orthorhombic CP2OSe2 in P212121
functional: r2SCAN+D3(BJ)
volume per atom: 23.3 Å^3/atom

monoclinic K5CmMo4O16 in P2/m
functional: r2SCAN meta-GGA
number of electrons in occupied 3p states per K atom: 6.0
mean energy of the filled potassium 3p states measured from the valence band edge: -11.56 eV
number of electrons in occupied 6d states per curium atom: 1.1
centroid of the occupied Cm 6d PDOS (VBM set to zero): -3.33 eV
number of electrons in occupied 5f states per curium atom: 7.1
centroid of the occupied Cm 5f PDOS (VBM set to zero): -0.75 eV

hexagonal ordered Sr0.5Ca0.5Pt in P-6m2
functional: r2SCAN meta-GGA
perceptual lightness L*: 61
a* value: 12
CIELAB yellow-blue coordinate b*: -7
C* value in CIELAB color space: 14

tetragonal W4PdSi5 in P4/mmm
functional: MS-B86bl
remark: doubtful: it includes the strain energy of another functional's geometry
formation enthalpy: 0.04 eV/atom

monoclinic BiSbCl in C2/m
functional: r2SCAN+rVV10 shifted to the HSE06 gap
refractive index n (λ → ∞): 3.72
electronic dielectric constant: 13.9
RI at 589 nm: 3.77
static electronic birefringence: 0.739
optical anisotropy Δn (589 nm): 0.522
E_onset (direct absorption, α = 1/μm): 1.09 eV

tetragonal Y2Pt4InSn3 in P-4m2
functional: r2SCAN meta-GGA
absorption cross section per unit volume of a small sphere in water from 400 to 700 nm: 21 μm²/μm³
absorption cross section per unit volume of a small sphere in water from 700 to 1350 nm: 7.6 μm²/μm³

cubic Sn3InO in Pm-3m, under biaxial strain of -2% in the (001) plane
functional: SevenNet-l3i5 (machine-learned potential)
softest optical mode frequency at q = 0 (negative if unstable): -312.4 cm^-1

monoclinic ordered Cd2Sn0.5Ge0.5O4 in C2/m
functional: MACE-MPA-0 (machine-learned potential)
softest optical mode frequency at q = 0 (negative if unstable): 67.73 cm^-1

Zn4MnS5 in Cm
functional: r2SCAN meta-GGA
rate of change of the band gap with pressure: 47.6 meV/GPa
calculated slope of E_g versus the natural logarithm of volume: -3.56 eV
calculated V(∂E_g^dir/∂V): -3.56 eV
fractional change in magnetic moment per fractional change in volume: 0.12
modulus of hydrostatic compression: 74.7 GPa

MgHf6Rh5 in Immm
functional: r2SCAN meta-GGA
reflectivity for light of wavelength 450 nm: 37 %
reflectivity for light of wavelength 550 nm: 47 %
reflectivity for light of wavelength 633 nm: 50 %
reflectivity for light of wavelength 650 nm: 52 %

cubic Cs2KCuF6 in Fm-3m, -2.4% biaxial strain in (111), no Poisson relaxation
functional: MACE-MPA-0 (machine-learned potential)
softest optical mode frequency at q = 0 (negative if unstable): 61.28 cm^-1

orthorhombic MgNb2O6 in Pbcn
functional: HSE06+D3
static ε_r: 20.4
measured: static permittivity = 21.7 (powder, microwave dielectric measurement)